[MACE-MPA-0+D3(BJ) (machine-learned potential)] YSbO2S [P3m1]: B0 = 108 GPa
[vdW-DF-C09] cubic Mn2O3 [#206]: computed energy gap = 0.0 eV [measured: Mn2O3 (Ia-3): band gap = 1.4 eV (film, optical absorptance)]
[r2SCAN+rVV10] trigonal Ti2SnPtS8 [#156]: formation energy from the elements = -1.0 eV atom⁻¹
[r2SCAN and r2SCAN+rVV10] orthorhombic YGaS3 [#40]: largest component of the Pockels tensor = 3.48 pm/V, largest product of the cubed refractive index and the Pockels coefficient = 44.1 pm/V, largest n³r divided by the dielectric constant along the field = 4.10 pm/V
[r²SCAN] Fe3Y/amorphous Al2O3 gate stack (remark: a learned potential made the glass): Φm,vac (separated metal slab) = 2.999 eV, work per unit area to separate the interface without relaxation = 2.774 J m-2
[r2SCAN+rVV10] monoclinic Rb2Hg2PdBr8 [#12]: percent a-axis strain at 1% volumetric strain = 0.22, Δb/b (%) per 1% ΔV/V = 0.37, percent c-axis strain at 1% volumetric strain = 0.44
[r2SCAN+rVV10] Nb (110) [Im-3m] deposited on FeSn2 (100) [I4/mcm]: ideal work of separation = 3.79 J m-2, d_min (film–substrate) = 2.38 Å, work function difference (film minus the substrate) = 0.67 eV
[r2SCAN+rVV10 shifted to the HSE06 gap] rhombohedral PuHCl [#166]: computed absorption threshold measured from the band-gap energy = 0.50 eV, direct absorption edge (α = 10 μm⁻¹) = 1.61 eV, direct absorption coefficient at 589 nm = 32 per μm, ideal PCE at 0.5 μm absorber thickness (direct transitions only) = 18.6 %
[r²SCAN] KNaY2F8 [Pmmm]: me* (DOS) = 0.68 m_0, NC (300 K) = 1.4e+19 cm⁻³, energy offset of the second conduction band from the first = 0.25 eV, hole mass = 3.2 m_0, m*_DOS,h = 4.4 m_0, effective valence band density of states (300 K) = 2.3e+20 cm⁻³
[r²SCAN] orthorhombic Na3HF2 [#71] (remark: doubtful): hole effective mass (harmonic mean over directions) = 3.497 m_0
[r2SCAN with HSE06 band edges] CoSi2 on N-terminated diamond(110) (remark: this method failed its lab check): φBn = 2.68 eV, φBp = 2.62 eV
[r2SCAN+rVV10 with HSE06 band edges] monoclinic RbSb2 [#12], C_Sb center, site 4i at 0.1 0 0.61: zero-phonon transition energy for hole capture by the q = -1 defect = 0.54 eV, Franck–Condon shift for hole capture at charge -1 = 0.32 eV, mean phonon energy ħω for hole capture at q = -1 = 14 meV, lower limit of the Huang-Rhys parameter for hole capture at q = -1 = 22.0, classical barrier ΔEb for non-radiative hole capture in the -1 charge state = 0.04 eV
[HSE06 + SOC] hexagonal BaCdGe [#194]: intrinsic conductivity normalised by the relaxation time τ at 300 K = 10 ×10¹⁸ per Ω m s, intrinsic conductivity normalised by the relaxation time τ at 600 K = 14 ×10¹⁸ per Ω m s, intrinsic conductivity normalised by the relaxation time τ at 900 K = 18 ×10¹⁸ per Ω m s
[r²SCAN] La2AlGe2 [C2/c]: saturation magnetic polarisation Js = 0.064 T, DOS spin polarization at EF = 10 %
[r2SCAN with HSE06 band edges] rutile ZnF2 [P42/mnm], O on F's site, in the growth that favours it most (remark: further charges may be stable): E_form at the VBM (q = +1) = 1.75 eV, E_form at the VBM (q = 0) = 1.64 eV, E_form at the VBM (q = -1) = 4.89 eV
[r²SCAN] tetragonal La2TiRh3Ge4 [#115]: real part of the dielectric function at 633 nm = -2.7, imaginary permittivity ε″ at 633 nm = 15
[r2SCAN+U] monoclinic MnS3O9 [#9]: ratio of bulk to shear moduli (K/G) = 2.15, speed of longitudinal sound waves = 3.33 km/s, shear-wave speed cs = 1.79 km/s, mean acoustic wave velocity = 1.99 km/s, characteristic Debye temperature Θ = 243 K, κ_min = 0.64 W/(m K)
[r2SCAN+rVV10] Cu2HgSnTe3.6S0.4 [I-42m], random alloy: avg. NN spacing (Cu–Te) = 2.57 Å, avg. NN spacing (Cu–S) = 2.28 Å, avg. NN spacing (Hg–Te) = 2.82 Å, avg. NN spacing (Hg–S) = 2.65 Å, avg. NN spacing (Sn–Te) = 2.79 Å, avg. NN spacing (Sn–S) = 2.51 Å
[r²SCAN] cubic TaMnFeSn [#216]: stiffness coefficient c11 = 218 GPa, stiffness coefficient c12 = 108 GPa, stiffness coefficient c44 = 106 GPa
[r2SCAN+U] Mn6SbO12 [R-3]: electric field gradient Vzz at Sb = 2.06 ×10²¹ V/m², EFG asymmetry parameter η at the Sb site = 0.00, size of the Sb NMR quadrupolar coupling CQ = 27.1 MHz, highest nuclear quadrupole resonance frequency of antimony = 8.13 MHz
[r2SCAN+rVV10] orthorhombic ordered CrSeI0.5Br0.5 [#25]: conduction-band effective mass along b = 0.23 m_0, a-axis electron effective mass = 6.2 m_0, electron effective mass along [001] = 14 m_0
[r2SCAN+rVV10] tetragonal Cs3Pb2Cl7 [#139]: V/N = 37 Å3/atom
[r2SCAN+rVV10] triclinic C24H30Dy2O18P6 [#2]: electron m* at 8° relative to the a axis = 1.4 m_0, electron effective mass at 18° from the normal to the ac plane = 4.2 m_0
[DFT-LDA] monoclinic Ag2Sn5 [#12], on the lattice of Ag2In5 (remark: doubtful): N(E) within ~0.2 eV of EF = 0.418 states/eV per atom